DFT results

r²SCAN+rVV10 gives BiSb3Te6 (space group P21/m) a dNN(Sb–Te) of 2.82 angstrom and a dNN(Bi–Te) of 3.01 angstrom.
r²SCAN+rVV10 gives WMoSeS3 (space group P-6m2) a main component Vzz of the EFG tensor at W of -18.3 ×10²¹ V/m², a tungsten electric field gradient (EFG) asymmetry parameter of 0.00, a main component Vzz of the EFG tensor at Se of -9.72 ×10²¹ V/m² and a selenium electric field gradient (EFG) asymmetry parameter of 0.00.
r²SCAN+rVV10 predicts that DyNd3S6 (space group R-3) (remark: 4f levels left out) has an E_above_hull of 67 meV per atom and a ρ_calc of 4.75 g/cc.
DFT-HSE06 predicts that ZrHfSeS5 (space group Pm) has a computed band gap of 1.77 eV.
MACE-MPA-0 (machine-learned potential) gives Nb2HfCaO8 (space group I-4m2) a lowest Γ-point phonon frequency excluding acoustic modes (imaginary reported as negative) of 44.03 cm^-1.
DFT-r2SCAN gives a neutral Ga vacancy (V(Ga)) in GaTiZr2C2 (space group P6_3/mmc) a change in total cell magnetization due to one vacancy of 0.00 μB.
DFT-r2SCAN gives YbPdF4 (space group I4/mcm) a dNN(Pd–F) of 2.22 angstrom and a dNN(Yb–F) of 2.27 angstrom.
vdW-DF-cx predicts that rock-salt LiH has a volume per atom of 8.2 Å^3/atom. As measured, it has a volume of 8.16 Å³/atom (diffraction).
DFT-r2SCAN gives Sn5Co6Y3 (space group Immm) a number of electrons in occupied 4d states per Y atom of 2.2, a centre of gravity of the occupied Y 4d states with respect to the Fermi energy of -2.51 eV, a number of electrons in occupied 3d states per Co atom of 7.8, a centre of gravity of the occupied Co 3d states with respect to the Fermi energy of -2.23 eV, a number of electrons in occupied 5s states per Sn atom of 1.4 and a centre of gravity of the occupied Sn 5s states with respect to the Fermi energy of -7.99 eV.
DFT-r2SCAN gives Zn6Pt4Ba (space group P-6m2) a DOS(EF) of 0.36 per eV per atom.
DFT-r2SCAN predicts that Zn4Ag2La (space group I4/mmm) has a width of the energy range where the principal components of Re ε differ in sign of 0.00 eV and an average interband ε₂ between 800 and 2500 nm of 34.
DFT-r2SCAN gives AgTh3C (space group Cmcm) an unscreened free-electron (Drude) plasma energy of 3.35 eV, a smallest principal Drude plasma energy ħω_p of 2.99 eV, a lowest plasmon frequency of 13.28 eV, a LSPR quality factor −ε′/ε″ (λ = 633 nm) of 0.48, a solar absorptance of an opaque sample of 35 % and a luminous transmittance of a 10 nm thick film of 24 %.
HSE06+D3(BJ) gives ZrNbSe2Te2 (space group C2/m) a heat of formation of -0.97 eV/atom.
r²SCAN+U predicts that Rb2VO8P2 (space group Pnma) has a heat of formation of -2.56 eV/atom.
PET-MAD-S 1.6 (machine-learned potential) predicts that Ag2CdSiS3Te (space group Cm) has a volume per atom of 24.1 Å^3/atom.
DFT-r2SCAN gives Sr2YPtO6 (space group Fm-3m) a plasma frequency ωp of 1.95 eV, an RMS Fermi velocity of 2.45 ×10⁵ m/s, an electrical resistivity times electron MFP of 32.9 ×10⁻¹⁶ Ω m² and a transport spin polarization Pt of -98 %.